Simulation summary

HSE06 hybrid DFT gives Si_Ga in strontium gallate (P2_1/c, No. 14) (site 4e at 0.26 0.61 0.93) (remark: further charges may be stable) a (1+/0) level relative to the valence band maximum of 4.53 eV and a (1+/0) level's depth below the conduction band minimum of 0.04 eV.
r2SCAN meta-GGA gives PtTe (R-3m, No. 166) a density of 10.89 g/cm3, an energy relative to competing phases of 143 meV/atom, an E_coh of 4.21 eV/atom and a DOS at EF of 0.50 per eV per atom.
r2SCAN with HSE06 band edges predicts that Zr on Y's site in YPS4 (I41/acd) (site 8a at 0 0.25 0.38, in the growth that favours it most) has a defect formation energy E^f for a mid-gap Fermi level of 0.85 eV.
HSE06 hybrid DFT predicts that F on O's site next to La on Hf's site in HfZrO4 (Pc) (an ordered alloy) (remark: the host may rearrange around F_O–La_Hf(+2)) has a magnetic moment (q = +2) of 2 μ_B.
r2SCAN meta-GGA predicts that ZrPdGe(010) (P2_1/m, No. 11) (7.9 Å film) has an E_vac − EF of 4.3 eV.
r2SCAN+U gives the (010) surface plane of NiFeO(PO4) (Pnma, No. 62) (terminated by a half layer of Ni over O) a calculated band gap at the surface of 2.28 eV.
r2SCAN meta-GGA predicts that InGaO3 (R-3, No. 148) has a conduction-band effective mass of 0.22 mₑ.
SevenNet-0 (machine-learned potential) gives HfScCoNi (Amm2, No. 38) a bulk modulus of 118 GPa.
r2SCAN meta-GGA predicts that Zn3Sn (P-1) has an intensity reflection coefficient at 450 nm of 81 %, an intensity reflection coefficient at 550 nm of 79 %, an intensity reflection coefficient at 633 nm of 78 % and an intensity reflection coefficient at 650 nm of 78 %.
r2SCAN+rVV10 gives C10H8N2O2S2Sn (P-1, No. 2) an average Bader charge of N of -0.73 e, an average Bader charge of H of 0.10 e, an average Bader charge of Sn of 1.20 e, an average Bader charge of C of 0.13 e, an average Bader charge of O of -0.71 e and an average Bader charge of S of -0.22 e.
HSE06 hybrid DFT predicts that H_i in zincblende Si0.5Ge0.5 (an ordered alloy) has a (1+/1-) level relative to the valence band maximum of 0.49 eV and a (1+/1-) level's depth below the conduction band minimum of 0.60 eV.
When N2 (Pa-3) is measured, the optical gap is 8.5 eV (film, 6 K, VUV absorption). HSE06 hybrid DFT gives N (P42/mnm) a calculated smallest direct gap of 9.34 eV.